First-principles data

formula	symmetry	system	method	remark	result	observed
TiOBr	Pmmn, No. 59	-	vdW-DF2	-	formation enthalpy -2.3 eV atom⁻¹	-
BaCa₂Pd₉	R3̄m, No. 166	-	r2SCAN	-	hyperbolic bandwidth 0.00 eV; interband ε2 averaged over 800–2500 nm 35	-
ZrPdSn	F4̄3m, No. 216	-	r2SCAN	-	V/N 21 Å³ per atom	volume = 21.05 Å³/atom (diffraction)
KBaVS₄	Pnma, No. 62	(010) surface	r2SCAN+rVV10	-	surface energy σ 0.4 J/m²	-
LiInSi₂O₆ clinopyroxene	-	-	r2SCAN+rVV10	-	bulk modulus B 115 GPa	-
ZnGa₂GeN₄	I4̄2m, No. 121	valence-band holes	r2SCAN+SOC	-	S at carrier concentration 1e+18 cm⁻³ and T = 600 K 720 μV K⁻¹; S at carrier concentration 1e+19 cm⁻³ and T = 600 K 523 μV K⁻¹; S at carrier concentration 1e+20 cm⁻³ and T = 600 K 329 μV K⁻¹; S at carrier concentration 1e+21 cm⁻³ and T = 600 K 156 μV K⁻¹	-
RbLi₂IBr₂	P2₁/m, No. 11	-	r2SCAN+rVV10	-	distance to the convex hull 58 meV per atom; cohesion energy 3.08 eV atom⁻¹; mass density 3.43 g/cm3; formation energy E_f calculated with spin–orbit coupling (SOC) -1.662 eV atom⁻¹	-
TaFeNiIr	Pmmm, No. 47	-	r2SCAN	-	closest Fe–Ir contact distance 2.66 Å; closest Ta–Ni contact distance 2.66 Å	-
AgZn₂GaO₄	I4̄2m, No. 121	-	r2SCAN+SOC	The undoped crystal's own electrons and holes change the coefficient by 10 μV/K or more up to 10¹⁹ per cm³ at 600 K and up to 10²⁰ at 900 K, and the second set's often at heavier doping and lower temperature too. Those values, of which some even have their sign reversed, hang on the gap, and on giving electrons and holes the same relaxation time. r2SCAN usually makes a gap too narrow. HSE06 gives these bands a gap of 1.60 eV	Seebeck coefficient S of the undoped material at room temperature -605 μV K⁻¹; Seebeck coefficient S of the undoped material at 600 K -292 μV K⁻¹; Seebeck coefficient S of the undoped material at 900 K -202 μV K⁻¹	-
LaIn₂Ga₂	I4/mmm, No. 139	-	r2SCAN	-	unscreened Drude plasma energy 5.30 eV; lowest bare plasma energy over all polarisations 4.88 eV; position of the lowest plasmon resonance 12.26 eV; plasmonic figure of merit −ε′/ε″ at 633 nm 0.09; fraction of incident sunlight absorbed by an opaque specimen 33 %; visible light transmittance of a 10 nm film 17 %	-
wurtzite CdS	P63mc	-	HSEsol	-	aggregate shear modulus 18.8 GPa; Young's modulus (isotropic average) 51.4 GPa; isotropic Poisson's ratio 0.368; single-crystal elastic constant C11 91.7 GPa; single-crystal elastic constant C12 55.2 GPa; single-crystal elastic constant C13 47.8 GPa	shear modulus = 15 GPa, Young's modulus = 42 GPa (hexagonal, 293 K, polycrystal average from single-crystal data), Poisson's ratio = 0.38 (hexagonal, polycrystal, 293 K), C11 = 85.65 GPa (hexagonal, single crystal, constant electric field), C12 = 53.21 GPa (hexagonal, single crystal, 298 K), C13 = 51 GPa
Li₂PtH₆	Fm3̄m, No. 225	calcium substitutional on lithium	HSE06	-	(+/0) CTL above the VBM 3.86 eV; (+/0) CTL below the CBM 0.03 eV	-
CoSn₂O₆	P3̄m1, No. 164	-	r2SCAN+U+rVV10	the magnetic order is undecided	maximum atomic magnetic moment μ_max 1.69 Bohr magnetons; net magnetization 0.11 T; energy by which FM order is favored over the best competing order 0.0 meV per magnetic atom	-
Ba₄CuAuSi₆	Fmm2, No. 42	-	r2SCAN	without LO-TO splitting	ω_max(Γ) 407 cm⁻¹	-
Ti₅Pt₄Ga	P4/mmm, No. 123	-	r2SCAN	-	density of states at the Fermi level 0.54 per eV per atom	-
K2OsCl4F2	I4/mmm	-	r2SCAN+SOC	may be wrong, to judge by measurements	MAE per unit volume -53.2 MJ/m³; magnetic anisotropy ΔE -67 meV per magnetic atom	-